Computed values

crystal  space group  system  theory  remark  result  lab value
CaAgW₂O₈  P1̄  -  r2SCAN shifted to the HSE06 gap  -  direct optical absorption onset E_onset at 10 μm⁻¹ 1.90 eV; ideal solar cell efficiency for a 0.5 μm thick absorber with direct absorption only 17.8 %  -
BaMnO₃ (barium manganite)  P6₃mc  -  vdW-DF3-opt2  in its own antiferromagnetic order  net magnetic moment μ 0.00 μB per atom  -
LaGaSe2  R-3m  -  r2SCAN meta-GGA  -  net magnetic moment μ 0.00 μB per atom  -
BiGaF₆  R3̄  -  r2SCAN meta-GGA  -  G-modulus 20.7 GPa; Young's modulus of elasticity 46.2 GPa; transverse contraction ratio 0.12; calculated density 5.61 g cm⁻³; K 16.8 GPa; elastic anisotropy index Aᵁ 6.3  -
LiYS₂  P4/mmm  -  TPSS  -  cell volume per atom 20.1 A^3/atom  -
CaScCF  Pmmn  -  r2SCAN meta-GGA  -  E_f -1.83 eV atom⁻¹  -
TaVW₆S₁₂Se₄  Imm2  -  r2SCAN+D3(BJ)  -  calculated energy gap 0.00 eV  -
TiNiAl6  C2  -  vdW-DF3-opt2  doubtful: it includes the strain energy of another functional's geometry  relative energy vs. the C2/m ordering with 50% heteroatomic pairs -24.49 meV atom⁻¹  -
ScAuGa  Pnma  -  r2SCAN meta-GGA  -  NN Au–Ga separation 2.53 Å; NN Sc–Au separation 2.95 Å  -
MgCuGa2  R3m  -  r2SCAN meta-GGA  -  magnitude of e²qQ/h at the Cu site 9.04 MHz; frequency of the uppermost Cu NQR line 4.52 MHz  -
Rb₂CuTaSe₄  Fddd  V_Rb, optimal growth conditions for forming the defect  r2SCAN+rVV10 with HSE06 band edges  further charges may be stable  formation energy (E_F = E_g/2) 0.17 eV  -
thiospinel CuZr₂S₄  -  -  r2SCAN meta-GGA  -  superconducting gap Δ 0.18 meV; relative spread of the superconducting gap 48 %; λ_L 75 nm; coherence length 360 nm; phonon-enhanced Sommerfeld coefficient 9.5 mJ/(K² mol of formula units); electronic density of states N(E_F) for both spin directions 0.39 per eV per atom  -
MgLu₂O₄  Imma  -  HSE06 hybrid DFT  -  calculated direct gap E_g,dir 5.240 eV; G_H 54.16 GPa; E_Hill 144.3 GPa; Poisson's ratio (Hill) 0.333; longitudinal sound velocity v_l (polycrystalline) 5.261 km/s; S-wave velocity of the polycrystalline material 2.636 km/s  -
Mg₂CdZn₂Se₅  I4̄m2  neutral V_Se (next to 2 Cd and 2 Zn), 30-atom cell, chemical potentials of the pure elements  MACE-MPA-0 (machine-learned potential)  -  formation energy 2.83 eV  -
BiB₄O₆(OH)₃  P1̄  -  r2SCAN+rVV10  -  electron effective mass along a direction 17° from [100] 1.2 mₑ; electron effective mass along a direction 20° from [111] 1.8 mₑ; electron effective mass along a direction 10° from [11̄1] 2.3 mₑ  -
GaMoTe₂  F4̄3m  -  r2SCAN+rVV10  -  E_f -0.09 eV atom⁻¹  -
Np₂SnF₁₁  Ibam  -  r2SCAN+U  -  ⟨q_Bader⟩(Np) 2.68 e; ⟨q_Bader⟩(Sn) 2.89 e; ⟨q_Bader⟩(F) -0.75 e  -
LaFeN3  C2/m  -  r2SCAN meta-GGA  -  Néel temperature T_N 84 K; T_ord (mean field) 984 K; θ_CW -1040 K; magnon energy bandwidth 279 meV; highest magnon speed 110 km/s  -
Y₂PdAl  P4/mmm  -  r2SCAN meta-GGA  -  σ_abs/V for a small spherical nanoparticle in water at λ = 400–700 nm 19 μm²/μm³; σ_abs/V for a small spherical nanoparticle in water at λ = 700–1350 nm 6.0 μm²/μm³  -
TiIrSi2  Pmc21  -  DFT (PBEsol)  -  E_f -0.59 eV atom⁻¹  -
GaTeCl  Pnnm  -  r2SCAN+rVV10  -  electron band mass 0.47 mₑ  -
CuMg₄V₂O₁₀  C2/m  -  HSE06 hybrid DFT  the magnetic order is undecided  maximum atomic magnetic moment μ_max 0.72 Bohr magnetons; magnetisation μ_0M 0.03 T; E(lowest non-FM order) − E(FM) 8 meV per magnetic atom  -
NaCaLuF₆  P3  -  SevenNet-0 (machine-learned potential)  -  cell volume per atom 12.2 A^3/atom  -
NiSi/N-terminated diamond(100) Schottky junction  -  -  r2SCAN meta-GGA  -  interfacial energy per unit area (γ_int) 3.24 J/m^2  -
Rb4AuOBr  I4mm  -  r2SCAN+rVV10  -  effective mass of holes in the a–b plane 0.96 mₑ  -
LiNiPO₄ (lithium nickel phosphate)  Pnma  -  BLYP  -  lattice parameter a 10.236 Å; cell length b 5.986 Å; c-axis lattice parameter 4.763 Å  a = 10.02 Å (olivine, orthorhombic Pnma, Pnma setting, on the paper's own axes)
Sc₂BAs₃O₁₂  P6₃/m  -  r2SCAN meta-GGA  -  calculated density 3.52 g cm⁻³; E_hull (compound itself excluded from the hull) 12 meV atom⁻¹; cohesion energy 5.41 eV atom⁻¹  -
NH₄ScAs₂O₇  P2₁/c  Si_As, at (0.13, 0.59, 0.83) on a 4e lattice site  r2SCAN with HSE06 band edges  The perfect crystal gains by a distortion that a defect or a carrier set off in another calculation, so it is probably unstable at 0 K, and these numbers are for the undistorted form  (0/+) charge transition level above the VBM 0.25 eV; (0/+) charge transition level below the CBM 5.64 eV; (-/0) charge transition level above the VBM 1.57 eV; (-/0) charge transition level below the CBM 4.32 eV  -
CuHg2GaSe4  I-42m  -  r2SCAN + spin-orbit coupling  The undoped crystal's own electrons and holes change the coefficient by 10 μV/K or more up to 10¹⁹ per cm³ at 300 K, up to 10²⁰ at 600 K and up to 10²⁰ at 900 K, and the second set's often at heavier doping and lower temperature too. Those values, of which some even have their sign reversed, hang on the gap, and on giving electrons and holes the same relaxation time. r2SCAN can close a real gap  undoped electrical conductivity over relaxation time at room temperature 0.67 ×10¹⁸ per Ω m s; undoped electrical conductivity over relaxation time at 600 K 1.9 ×10¹⁸ per Ω m s; undoped electrical conductivity over relaxation time at 900 K 3.5 ×10¹⁸ per Ω m s  -
YZn₁₂  I4/mmm  -  r2SCAN meta-GGA  -  Δa/a_0 in percent at a ΔV/V_0 of 1% 0.30; percent change in lattice parameter c per 1% change in volume 0.40  -
Ba2YF7  C2/c  -  r2SCAN meta-GGA  has imaginary modes; without LO-TO splitting  highest-frequency Γ mode without LO–TO splitting 415 cm-1  -
Cs₂AmO₂F₄  C2/m  -  r2SCAN meta-GGA  -  net magnetic moment μ 0.33 μB per atom  -